DFT results

In2FeNa3O6 (C2/m, monoclinic) / r2SCAN+U / energy above hull (E_hull) 18 meV per atom / mass density 5.28 g/cm3
Ga3NPSb(11-20) surface (P3m1, trigonal), 7.5 Å film / HSE06 (remark: doubtful: it includes the strain energy of another functional's geometry) / surface formation energy 0.1 J m⁻²
Zn4HgMg3S8 (P3m1, trigonal) / HSE06 / average electron effective mass 0.27 m_0
C6H8N12Zn (P-1, triclinic) / r2SCAN+SOC / spin-splitting energy ΔE (VB) 0.00 meV / spin-splitting coefficient αVB 0.00 eV Å / conduction-band spin splitting 0.00 meV / conduction-band spin-splitting coefficient α 0.00 eV Å
C49 HfSi2 (Cmcm), at 16 GPa / r2SCAN / a 3.561 Å / cell length b 13.87 Å / lattice parameter c 3.560 Å / mass density 8.868 g/cm3 / avg. NN distance rNN 2.493 Å / shortest Hf nearest-neighbour distance 2.604 Å [experiment: HfSi2 (Cmcm): a = 3.677, b = 14.55, c = 3.649 Å (X-ray diffraction, on the paper's own axes); HfSi2 (Cmcm) at ambient pressure: density 7.981 g/cm³ (X-ray)]
Ga3In2As3S3 (Pmm2, orthorhombic), electron transport / HSE06+SOC / maximum S²σ/τ at room temperature 1.7 ×10¹⁰ W/(m K² s) / maximum S²σ/τ at 600 K 6.7 ×10¹⁰ W/(m K² s) / maximum S²σ/τ at 900 K 16 ×10¹⁰ W/(m K² s)
C12H14CuO7P2 (C2/c, monoclinic) / r2SCAN+rVV10 / energy above hull (E_hull) 132 meV per atom / cohesive energy of the solid 4.93 eV/atom / mass density 1.91 g/cm3
Ba2LaHfO6 (C2/m) / r2SCAN / barium 5p occupation number per atom 5.9 / barycentre of the filled part of the Ba 5p band referenced to the Fermi energy -10.63 eV / lanthanum 5d occupation number per atom 1.3 / barycentre of the filled part of the La 5d band referenced to the Fermi energy -2.05 eV / lanthanum 4f occupation number per atom 0.3 / barycentre of the filled part of the La 4f band referenced to the Fermi energy -1.07 eV
ZnB2F8 (C2/m, monoclinic) / r2SCAN and r2SCAN+rVV10 / optical permittivity ε_opt 1.92 / ionic contribution to the dielectric constant 4.11 / index of refraction 1.39 / optical birefringence 0.068 / below-bandgap Fresnel reflectance 0.026 / high-frequency polarizability α∞ 6.96 Å³ per formula unit
Al2TlRbBr8 (R-3, rhombohedral) / r2SCAN+rVV10 / principal EFG component Vzz at the Rb site -2.08 ×10²¹ V/m² / Rb-site field-gradient asymmetry parameter 0.00 / Rb NQCC (absolute value) 6.71 MHz / highest pure quadrupole resonance frequency of rubidium 3.35 MHz / principal EFG component Vzz at the Tl site 0.51 ×10²¹ V/m² / Tl-site field-gradient asymmetry parameter 0.00
Cs3AuGe4 (Pmmn) / r2SCAN+SOC (remark: The undoped crystal's own electrons and holes change the coefficient by 10 μV/K or more up to 10¹⁸ per cm³ at 900 K, and the second set's often at heavier doping and lower temperature too. Those values hang on the gap, and on giving electrons and holes the same relaxation time. r2SCAN usually makes a gap too narrow. HSE06 gives these bands a gap of 1.24 eV) / relaxation-time-normalized electrical conductivity of the undoped crystal at 600 K 0.00095 ×10¹⁸ per Ω m s / relaxation-time-normalized electrical conductivity of the undoped crystal at 900 K 0.040 ×10¹⁸ per Ω m s
In2AgNi2 (P4/mbm, tetragonal) / r2SCAN / volume-normalised absorption cross-section of a small spherical particle in water over 400–700 nm 15 μm²/μm³ / volume-normalised absorption cross-section of a small spherical particle in water over 700–1350 nm 6.9 μm²/μm³
Cu11Rh (C2/m, monoclinic) / HSE06 / cell volume per atom 12 Å³/atom
Ga2TeSe2 (Cc, monoclinic) / r2SCAN / refractive index n for polarisation along θ = 72° from z, φ = 0° from x 2.685 / refractive index nb (E ∥ b) 2.695 / refractive index n for polarisation along θ = 18° from z, φ = 180° from x 2.780
RbAt (Fm-3m, cubic) / r2SCAN+rVV10 / average electron effective mass 0.29 m_0
RhLi4O4 (P-1, triclinic) / HSE06 / max. abs. magnetic moment per Rh atom (within atomic spheres) 0.59 μB
UK3O2F5 (I41/a, tetragonal) / HSE06 / calculated Eg^dir 5.18 eV / calculated band gap with SOC 4.76 eV / calculated smallest direct gap including spin–orbit coupling (SOC) 4.76 eV
BaLa3Ni2O8 (Amm2) / r2SCAN+U shifted to the HSE06 gap / calculated energy difference ΔE (absorption onset minus band gap) 0.03 eV / threshold energy for direct absorption of 10 per micrometer 1.47 eV / coefficient of direct absorption for 589 nm light 28 per μm / maximum theoretical PV efficiency for a 0.5-micrometer-thick absorber (direct absorption only) 31.6 %
HfAgCsTe3 (P21/m, monoclinic), Hf_Ag center / r2SCAN+rVV10 with HSE06 band edges / 0–0 transition energy for electron capture starting from charge state +2 0.60 eV / Franck–Condon relaxation energy on electron trapping by the +2 charge state 0.34 eV / mean phonon energy ħω for electron capture at q = +2 10 meV / lower bound on the HR factor for electron capture at charge +2 32.9 / classical energy barrier to non-radiative electron capture by the defect in charge state +2 0.05 eV
WTe2(001) (Pmn21)/AlN(0001)A (P63mc) interface / r2SCAN+rVV10 / minimum distance across the interface d_min 2.96 Å
MnBO3 (C2/c, monoclinic) / r2SCAN+U / elastic constant C46 20.2 GPa
AlCu5Pd6 (Cmmm, orthorhombic) / r2SCAN / reflectivity at 450 nm 55 % / reflectivity at 550 nm 61 % / reflectivity at 633 nm 65 % / reflectivity at 650 nm 65 %
Hf2Zr4Ti (C2/m) / r2SCAN / unscreened plasma frequency 3.80 eV / rms band velocity at the Fermi level 3.03 ×10⁵ m/s / interconnect figure of merit ρλ 10.9 ×10⁻¹⁶ Ω m² / ħω_p,min 3.36 eV / maximum plasma frequency 4.35 eV / ρλ product along the best axis 8.36 ×10⁻¹⁶ Ω m²
InZnLiP2 (P-4m2, tetragonal) / HSE06 / calculated Eg^dir 1.71 eV / mass density 4.21 g/cm3 / E_hull (compound itself excluded from the hull) 52 meV per atom
C14H28Co3N6O20P4 (P-1), neutral N vacancy, site 2i at 0.04 0.42 0.65, N-rich / r2SCAN+rVV10 / ΔEf without atomic relaxation 8.46 eV
HgYCsF6 (Imma, orthorhombic) / r2SCAN / NN Y–F separation 2.16 Å / NN Hg–F separation 2.20 Å / NN Cs–F separation 2.94 Å
TiSi3O8 (C2/m, monoclinic) / r2SCAN (remark: without LO-TO splitting) / top zone-centre optical mode 912 cm^-1
MnNaCs2F6 (C2/m, monoclinic) / r2SCAN+U / mean force-constant self-term for Cs 39 N/m / mean force-constant self-term for Na 64 N/m / mean force-constant self-term for Mn 406 N/m / mean force-constant self-term for F 88 N/m
ScZrTaO6 (P42nm) / r2SCAN / optical permittivity ε_opt 4.77 / ionic contribution to the dielectric constant 30.2 / index of refraction 2.18 / optical birefringence 0.120 / below-bandgap Fresnel reflectance 0.138 / high-frequency polarizability α∞ 14.6 Å³ per formula unit
Sb4Se3SI4 (Pm, monoclinic) / r2SCAN+rVV10 / energy above hull (E_hull) 2 meV per atom / cohesive energy of the solid 2.72 eV/atom / mass density 5.54 g/cm3 / heat of formation with spin-orbit effects included -0.354 eV/atom
Th3Pt4 (R-3) / r2SCAN / real part of the dielectric function at 633 nm -0.74 / absorptive part ε2 of the complex permittivity for 633 nm light 17
HfSiC2 (P3m1, trigonal), +1% uniaxial strain along [0001] / PBEsol on HSE06 bands+SOC (remark: doubtful) / isotropic average of the electron mobility at room temperature 584.9 cm2/V·s / μn (⊥ stress, avg., 300 K) 811.0 cm2/V·s